Simulation summary

## orthorhombic Al1 In1 S3 [Cmc2_1]
r2SCAN+rVV10 results
layer exfoliation energy: 20.0 meV Å⁻²
exfoliation energy E_exf: 46 meV atom⁻¹
single-layer ionization energy (IE): 6.73 eV
monolayer electron affinity: 4.16 eV

## 2H-CuAlO2
r2SCAN + SOC results
hole-band spin splitting: 0.00 meV
linear-in-k valence-band spin-splitting parameter: 0.00 eV Å
conduction band spin-splitting energy: 0.00 meV
linear spin-splitting coefficient of the conduction band: 0.00 eV Å

## tetragonal O6 Sr2 Ta1 V1 [I4/m]
r2SCAN+U results
mean onsite force constant of the strontium atoms: 99 N/m
mean onsite force constant of the tantalum atoms: 517 N/m
mean onsite force constant of the vanadium atoms: 324 N/m
mean onsite force constant of the oxygen atoms: 200 N/m

## V3Cr3B8 [Pmm2]
r2SCAN meta-GGA results
dNN(B–B): 1.73 Å
Cr–B nearest-neighbor distance: 2.14 Å
V–B nearest-neighbor distance: 2.20 Å

## monoclinic Bi1 Ru1 Se1 [P2_1/c], Bi vacancy (V_Bi)
r2SCAN with HSE06 band edges results
zero-phonon line for hole capture in charge state -1: 0.65 eV
Franck-Condon shift dFC for capture of a hole by a center of charge -1: 0.06 eV
luminescence band maximum for radiative capture of a hole by the defect with charge -1: 0.59 eV
luminescence band width at 300 K for capture of a hole by the defect with charge -1: 0.13 eV

## monoclinic Ge2 Sb4 Se1 Te7 [Pm], +3.38% shear strain between [010] and [001]
evGW@r2SCAN results
remark: doubtful
calculated band gap: 0.41 eV

## triclinic C10H10F2O4S2 [P-1]
r2SCAN+rVV10 results
compression modulus: 14 GPa

## rhombohedral Ac3 O8 Pr1 Rb4 [R-3m]
r2SCAN meta-GGA results
average volume per atom: 20.9 A^3/atom

## (1 0 0)-oriented monoclinic Au1 Li1 S2 surface [C2/m], 10.1 Å film
SCAN results
valence band maximum below the vacuum level: 6.16 eV

## tetragonal Al2 Ge1 Sc1 [I4/mmm]
PBEsol with the coupling to phonons results
electronic specific heat coefficient γ: 3.36 mJ/(mol K²)

## La3Ga4Ge4 [P2/m]
r2SCAN meta-GGA results
stiffness matrix element C44: 57.6 GPa
stiffness matrix element C55: 51.4 GPa
stiffness matrix element C66: 57.7 GPa
stiffness matrix element C15: 0.0 GPa
stiffness matrix element C25: 11.5 GPa
stiffness matrix element C35: -6.2 GPa

## orthorhombic Au1 Ir5 Zn6 [Immm]
r2SCAN meta-GGA results
reflectance at a wavelength of 450 nm: 52 %
reflectance at a wavelength of 550 nm: 53 %
reflectance at a wavelength of 633 nm: 54 %
reflectance at a wavelength of 650 nm: 53 %

## chalcopyrite-type ZnSnSb2, antisite Zn on the Sn sublattice (Zn_Sn), in the growth that favours it most
r2SCAN+rVV10 with HSE06 band edges results
remark: further charges may be stable
formation energy with the Fermi level at midgap: 0.18 eV

## orthorhombic Ca1 Ni1 O9 P2 Sb1 [Pnma]
r2SCAN+U results
magnetization M: 0.00 μB per atom

## rutile SnO2 [P4_2/mnm]
B3LYP results
compression modulus: 193 GPa
experiment: bulk modulus = 218 GPa (cassiterite, isothermal)

## amorphous Si20Y11.2K5Ca2.3O61.5
r2SCAN+rVV10 results
remark: a learned potential made the glass; this method failed its lab check; its conductivities tend to be low
AF thermal conductivity at 600 K: 0.767 W/(m K)

## Y5ScSe6 [C2/m]
r2SCAN meta-GGA results
compression modulus: 84 GPa

## monoclinic Pd1 Sb2 Sr2 [C2/m]
r2SCAN+rVV10 results
stiffness matrix element C46: -2.6 GPa

## tetragonal C1 Ge1 La1 Si1 Ta2 [P4mm]
r2SCAN meta-GGA results
D(E) averaged from about 0.4 eV below to about 0.4 eV above EF: 0.508 states/eV per atom
mixing energy relative to LaTa2Si2C and LaTa2Ge2C in the P4/mmm structure: -3.510 meV atom⁻¹

## Pm-3m LaAlO3(110) on Ia-3 Dy2O3(110)
r2SCAN+rVV10 with HSE06 band edges results
remark: 4f levels left out
Ev(LaAlO3) - Ev(Dy2O3): -0.25 eV
Ec(LaAlO3) - Ec(Dy2O3): -0.87 eV

## hexagonal As4 Ca1 Pd6 [P-6m2]
r2SCAN meta-GGA results
stiffness matrix element C11: 180 GPa
stiffness matrix element C12: 124 GPa
stiffness matrix element C13: 106 GPa
stiffness matrix element C33: 162 GPa
stiffness matrix element C44: 28.8 GPa

## MoB2(01-12) on AlSb(110)
r2SCAN+rVV10 with HSE06 band edges results
remark: this method failed a lab check: a barrier's change between two metals on one substrate
φBn: 1.39 eV
φBp: 0.167 eV

## Zr3GaC [Cmcm]
r2SCAN meta-GGA results
TCR at 300 K: 0.38 % per K
volume resistivity at 77 K: 5.9 μΩ cm
8 nm wire resistivity at 300 K along the best of three axes: 27 μΩ cm
electronic mean free path λ at T = 300 K weighted by contribution to the current: 3.7 nm
Drude relaxation time at 300 K: 8.4 fs
electronic heat conductivity λe at 300 K by the Wiedemann–Franz–Lorenz law: 18 W/(m K)

## LuScNb2Si2 [P21/m]
HSE06 hybrid DFT results
remark: doubtful: it includes the strain energy of another functional's geometry
relative energy E_rel (reference: P4mm ordering): -3.888 meV atom⁻¹

## monoclinic Ca1 O9 Sb2 Sr3 [P2_1/c]
r2SCAN meta-GGA results
average Bader volume per Sr atom: 16.4 Å3
average Bader volume per Ca atom: 10.7 Å3
average Bader volume per Sb atom: 9.1 Å3
average Bader volume per O atom: 14.1 Å3

## 36H-SiC [P3m1], -0.5% biaxial strain in the (0001) plane
HSE06 hybrid DFT results
calculated band gap: 2.71 eV
experiment: unstrained SiC (4H polytype, P63mc): band gap = 3.26 eV

## Ta8Co3Si [P422]
DFT-LDA results
remark: doubtful: it includes the strain energy of another functional's geometry
ΔHf: -0.35 eV/atom

## SrPdZn [Pnma]
r2SCAN meta-GGA results
plasma frequency ωp: 4.3 eV
rms electron speed at EF: 0.65 ×10⁶ m/s
Fermi-level density of states g(EF) summed over spin: 0.37 per eV per atom
dimensionless electron–phonon coupling (EPC) strength λ: 0.26
transport e-ph coupling strength (λtr): 0.25
phonon energy at 50% of the integrated transport EPC strength λtr: 11 meV

## Tl2CuCl2F2 [Cmce]
r2SCAN+U+rVV10 results
distance to the convex hull: 5 meV atom⁻¹
mass per unit volume: 6.53 g cm⁻³
formation enthalpy with spin-orbit coupling: -1.416 eV/atom

## Li3AsO4·8H2O [P1]
r2SCAN+rVV10 results
ΔE(VB1–VB2): 0.01 eV

## orthorhombic Ag3 In2 Mg3 [Pmmn]
r2SCAN meta-GGA results
Mg–Ag nearest-neighbor distance: 2.92 Å
Ag–In nearest-neighbor distance: 2.97 Å

## SrV3O7 [Pmmn]
r2SCAN+U results
maximum sphere-projected spin moment: 0.71 μ_B
energy of the lowest competing magnetic order relative to the lowest altermagnetic order: -2.7 meV per magnetic atom